crystal, symmetry, system, functional, remark, net magnetic moment μ [Bohr magnetons per atom], measured
Mn4La3CaO12, No. 6, -, r²SCAN+U, -, 0.75, "La0.75Ca0.25MnO3 (alloy, orthorhombic, Pnma): saturation moment per atom = 0.626 μB"
Ga2Al2Co3Mn, No. 123, "ordered, space group P4/mmm, 17% unlike pairs", OFR2, -, 0.29, -
ScCo2Sr2N3, No. 36, -, DFT (r2SCAN), -, 0.00, -
Fe4Co3, R3m, -, DFT (r2SCAN), -, 2.36, -
Nb4KO5F, No. 123, -, DFT (r2SCAN), -, 0.00, -
Zn4MnO5, R3m, -, r²SCAN+U, -, 0.00, -
MnBaSb2, No. 139, -, r²SCAN+rVV10, -, 0.00, -
Zr6In2P3S6, No. 155, -, DFT (r2SCAN), -, 0.00, -
Ru2SiO7, No. 15, -, r²SCAN+rVV10, -, 0.00, -
Ga2Ru3Y, No. 191, -, DFT (r2SCAN), -, 0.41, -
SnBaTl2Te4, No. 40, -, r²SCAN+rVV10, -, 0.00, -
CuF, F-43m, -, BLYP, -, 0.00, -
Al7BN8, Cm, -, hybrid DFT (HSE06), -, 0.00, -
ZrNF, No. 166, -, r²SCAN+rVV10, -, 0.00, -
CoLaAs2, No. 65, -, DFT (r2SCAN), -, 0.00, -
PtRaK2O4, No. 119, -, DFT (r2SCAN), -, 0.00, -
ScBiO4, No. 65, -, DFT (r2SCAN), -, 0.00, -
Ag5Cr, No. 12, -, mTASK, -, 0.00, -
V2ZrO4, No. 74, -, DFT-PBEsol, -, 0.00, -
henmilite (Ca2CuB2O12H12), -, -, r²SCAN+U, -, 0.00, -
Mn2O3, No. 148, -, r²SCAN+U, -, 0.00, -
CoPt3, Pm-3m, -, RPBE, in its own antiferromagnetic order, 0.00, saturation moment per atom = 0.7 μB
Ni3Ir7, No. 12, "biaxially strained by +2.25% in the (001) plane, cell otherwise fixed", DFT-PBEsol, doubtful, 0.19, -
UZrC2, R-3m, -, DFT (r2SCAN), -, 0.45, -
Al3Cu2Li3Se6I2, No. 217, -, r²SCAN+rVV10, -, 0.00, -
IrCsF6, No. 166, +1.5% [0001] uniaxial strain, WC, -, 0.25, -
trigonal BaSi2, P-3m1, -, r²SCAN+rVV10, -, 0.00, -
Ti3Co8Al, Pmmm, -, DFT-PBEsol, -, 0.09, -
InHgTe2, No. 166, -, r²SCAN+rVV10, -, 0.00, -
Mn3W4, No. 166, -, hybrid DFT (HSE06), -, 1.54, -
FeGe2, I4/mcm, +1.6% biaxial strain in the (110) plane, OFR2, -, 0.47, -
Au2BiSbTe2, No. 9, -, r²SCAN+rVV10, -, 0.00, -